First-principles data

DFT (r2SCAN) predicts that TiSn2O6 (P42/mnm) has a vibrational entropy S_vib at T = 50 K of 6.3 J/(mol K), a vibrational entropy S_vib at T = 100 K of 30.6 J/(mol K), a vibrational entropy S_vib at T = 200 K of 94.5 J/(mol K), a vibrational entropy S_vib at T = 298 K of 153.9 J/(mol K), a vibrational entropy S_vib at T = 600 K of 286.2 J/(mol K) and a vibrational entropy S_vib at T = 1000 K of 395.1 J/(mol K).

Measurements on SrZrO3 (Pnma) find a heat capacity of 103.4 J/(mol K) (powder, 298.15 K, drop calorimetry). r2SCAN, quasi-harmonic to first order, at constant pressure, with the electrons' part, if any gives SZO (SrZrO3) (Pnma) a C_P (r²SCAN, T = 300 K) of 103.5 J/(mol K).

DFT (r2SCAN) gives Mg14ZnSi (P-6m2) a hull distance of 84 meV per atom, a cohesive energy of 1.85 eV per atom, a DOS(E_F) of 0.38 per eV per atom, an unenhanced Sommerfeld coefficient γ of 14.4 mJ/(mol K²) and a ρ of 2.13 g/cm³.

r2SCAN+DMFT at 600 K with a fixed double counting predicts that Ti7Mn8Al (Pm-3m) (double counting: fixed, bands: r2scan, kelvin: 600) has a minimum of the magnetic-ion character at the VBM and at the CBM (DMFT, 0 if gapless or if the gap is set by a wide band) of 0.00 % and an electronic heat capacity coefficient by DMFT of 98 mJ/(mol K²).

DFT (r2SCAN) gives Y8In (I4/mmm) a hull distance of 96 meV per atom, a cohesive energy of 4.00 eV per atom, a DOS(E_F) of 0.84 per eV per atom, an unenhanced Sommerfeld coefficient γ of 17.91 mJ/(mol K²) and a ρ of 4.78 g/cm³.

PBEsol+DMFT at 600 K with a fixed double counting predicts that ZrTi3Mn8 (P3m1) (double counting: fixed, bands: pbesol, kelvin: 600) has a minimum of the magnetic-ion character at the VBM and at the CBM (DMFT, 0 if gapless or if the gap is set by a wide band) of 0.00 % and an electronic heat capacity coefficient by DMFT of 119 mJ/(mol K²).

PBEsol+DMFT gives SrLa2Pd9 (R-3m) (at 4 GPa) an electronic specific heat coefficient of 10.85 mJ/(mol K²).

DFT (r2SCAN) gives NbAl (P21/m) a hull distance of 56 meV per atom, a cohesive energy of 5.36 eV per atom, a DOS(E_F) of 0.50 per eV per atom, an unenhanced Sommerfeld coefficient γ of 2.36 mJ/(mol K²) and a ρ of 5.95 g/cm³.

PBEsol+DMFT gives HfRu3C (Pm-3m) (-1.6% biaxial strain in the (110) plane) an electronic specific heat coefficient of 4.110 mJ/(mol K²).

r2SCAN+rVV10, harmonic, at constant volume predicts that BaInAs (Pnma) has a harmonic vibrational heat capacity at 298 K calculated with r2SCAN of 72.9 J/(mol K).

DFT (r2SCAN) predicts that Ba6RhPdIn (P312) has a hull distance of 58 meV per atom, a cohesive energy of 3.01 eV per atom, a DOS(E_F) of 0.46 per eV per atom, an unenhanced Sommerfeld coefficient γ of 9.72 mJ/(mol K²) and a ρ of 4.38 g/cm³.

DFT (r2SCAN) predicts that Y3Zr3CuTe2 (P-62m) has a hull distance of 66 meV per atom, a cohesive energy of 4.90 eV per atom, a DOS(E_F) of 0.76 per eV per atom, an unenhanced Sommerfeld coefficient γ of 16.11 mJ/(mol K²), a ρ of 6.48 g/cm³ and a heat of formation with spin-orbit effects included of -0.693 eV per atom.